Computed values

With DFT-HSE06, we obtain for Ba2ScSbO6 (Fm-3m) a theoretical band gap of 5.35 eV. Experimentally, Ba2ScSbO6 (Fm-3m) has a band gap of 4.2 eV (powder, diffuse reflectance).
Calculations on Cs2TeI6(111) (Fm-3m) (6.7 Å thick) with DFT (LDA) yield a theoretical band gap of 1.64 eV. Experiment gives bulk Cs2TeI6 (Fm-3m) an optical gap of 1.59 eV (UV-vis reflectance).
Calculations on ceria (CeO2) (ε_biax = +2% in the (001) plane, all other strains zero) with DFT-r2SCAN yield a theoretical band gap of 1.99 eV. In experiments on unstrained CeO2 (fluorite, Fm-3m), the band gap is 3.23 eV (diffuse reflectance).
With DFT-PBEsol, we obtain for La2BiO2(101) (I4/mmm) (3.9 Å thick) a theoretical band gap of 0.00 eV.
With DFT-HSE06, we obtain for SiGe7 (P-43m) (+1% (110) biaxial strain) (remark: doubtful: the step to a band edge, which was taken from another method's bands, may not hold here) a theoretical band gap of 0.58 eV.
With G0W0 with spin-orbit coupling, we obtain for K3GeO3(NH2) (P-1) a theoretical band gap of 6.18 eV.
Calculations on Li2MgSiTe4 (I-42m) with DFT-HSE06 yield a theoretical band gap of 2.28 eV.
Calculations on LiBaP3O9 (R3) with DFT-HSE06 yield a theoretical band gap of 7.28 eV.
With DFT (LDA), we obtain for In2GaN3 (I4/mmm) a theoretical band gap of 0.21 eV.
Calculations on 3R-AgInO2 (+1.2% (0001) biaxial strain) with AM05 yield a theoretical band gap of 0.20 eV. In experiments on unstrained AgInO2 (α, delafossite, R-3m), the band gap is 1.92 eV.
With r²SCAN+rVV10, we obtain for MgPb(100) (Pmma) (13.3 Å thick) a theoretical band gap of 0.00 eV.
Calculations on Zr2Ge2SeO (P4mm) with DFT-PBEsol yield a theoretical band gap of 0.00 eV.
Calculations on rock-salt TaC (uniaxial [001] strain of +3.6%) with DFT-PBEsol yield a theoretical band gap of 0.00 eV.
With vdW-DF-C09, we obtain for TiCd (P4/nmm) (ε_biax = +3% in the (001) plane, all other strains zero) a theoretical band gap of 0.00 eV.
Calculations on ScAlGaN3 (P3m1) with DFT (LDA) yield a theoretical band gap of 1.24 eV.
With DFT-HSE06, we obtain for RbCdScTe3 (Cmcm) a theoretical band gap of 1.85 eV.
Calculations on PbHfCl6 (Amm2) with DFT-HSE06 yield a theoretical band gap of 2.61 eV.
With r²SCAN+U, we obtain for Mn3O5 (C2/m) a theoretical band gap of 0.00 eV.
With DFT-r2SCAN, we obtain for a two-dimensional (2D) nanosheet of TaMoS4 (isotropic in-plane strain of +3%) a theoretical band gap of 0.00 eV.
With DFT (LDA), we obtain for GeAlAsSe (P4/mmm) a theoretical band gap of 0.00 eV.
With DFT-r2SCAN, we obtain for U3Rh4Ge4 (I-43m) a theoretical band gap of 0.00 eV.
With DFT-PBE, we obtain for GeSiC2 (P-4m2) (+2% (100) biaxial strain) a theoretical band gap of 1.34 eV.
Calculations on a two-dimensional (2D) nanosheet of SnGeSeTe with PW91 yield a theoretical band gap of 0.82 eV.
Calculations on In2PbP2 (P6_3/mmc) with DFT-HSE06 yield a theoretical band gap of 0.00 eV.
With revPBE, we obtain for B32 LiAl (at a pressure of 5 GPa) a theoretical band gap of 0.00 eV. Experimentally, LiAl (NaTl type, Fd-3m) at ambient pressure has a band gap of 0 eV (metallic, no gap).
With DFT-HSE06, we obtain for KAgO2 (Cmcm) a theoretical band gap of 2.66 eV.
Calculations on ZnInGaTe4 (I-4) with DFT-HSE06 yield a theoretical band gap of 1.80 eV.
With rev-vdW-DF2, we obtain for Th2N2Te (I4/mmm) a theoretical band gap of 1.57 eV.
Calculations on BaPb3S4 (R-3m) with DFT-HSE06 yield a theoretical band gap of 1.53 eV.
Calculations on AlBN2(11-20) (P3m1) (4.3 Å thick) with r²SCAN+rVV10 yield a theoretical band gap of 2.34 eV.
With HSE03, we obtain for Hg2MgS2Se (I-4m2) a theoretical band gap of 0.96 eV.
With DFT-HSE06, we obtain for Hg2Sb4O5Br4 (P2_1/c) a theoretical band gap of 3.22 eV.